First-principles data

| compound | space group | case | theory | result | experimental value |
|---|---|---|---|---|---|
| CuAl2Se3Cl | Cm | - | LDA | computed smallest valence-to-conduction band gap at the same k-point 1.255 eV | - |
| In2BaCl2Br2 | C2/m | - | M08-HX | computed smallest valence-to-conduction band gap at the same k-point 4.833 eV | - |
| AgGeP | R3m | constrained to the AuGeP lattice | PBEsol | computed smallest valence-to-conduction band gap at the same k-point 1.110 eV | - |
| InAl3P3As | Pmm2 | +1.5% biaxial strain in the (001) plane, other dimensions held | HSE06 | computed smallest valence-to-conduction band gap at the same k-point 2.252 eV | - |
| ordered K0.75Rb0.25Cl2F | I4/mmm | - | LAK | computed smallest valence-to-conduction band gap at the same k-point 3.176 eV | - |
| BaSbO3 | R-3 | -0.75% biaxial strain in the (11-20) plane | HSE06 | computed smallest valence-to-conduction band gap at the same k-point 2.823 eV; energy difference ΔE with respect to the unstrained lattice 1.032 meV per atom; half-trace of the in-plane stress tensor (compression negative) -1.591 GPa | unstrained BaSbO3 (breathing-distorted cubic perovskite, Fm-3m): smallest direct gap 2.54 eV (powder, 300 K, diffuse reflectance spectroscopy) |
| SrCdAsI | R-3m | - | HSE06+D3(BJ) | computed smallest valence-to-conduction band gap at the same k-point 1.588 eV; hole effective mass (harmonic mean over directions) 0.330 m0; G_VRH 17.23 GPa; E_VRH 43.53 GPa; elastic stiffness coefficient c11 69.18 GPa; elastic stiffness coefficient c12 22.59 GPa | - |
| Ca4Sn3O10 | I4/mmm | - | HSE06 | computed smallest valence-to-conduction band gap at the same k-point 4.347 eV | - |
| HgIn4As4Se | R3m | (11-20) surface plane, t_film = 6.5 Å | AM05 | computed smallest valence-to-conduction band gap at the same k-point 0.957 eV | - |
| ordered In0.5Al0.5P0.5Sb0.5 | P-4m2 | constrained to the GaAlPSb lattice | HSE06 | computed smallest valence-to-conduction band gap at the same k-point 0.860 eV | - |
| zirconium triselenide (ZrSe3) | P21/m | - | v2-sregTM | computed smallest valence-to-conduction band gap at the same k-point 0.792 eV | - |
| NaSnH | P21/m | - | HSE06 | computed smallest valence-to-conduction band gap at the same k-point 0.339 eV | - |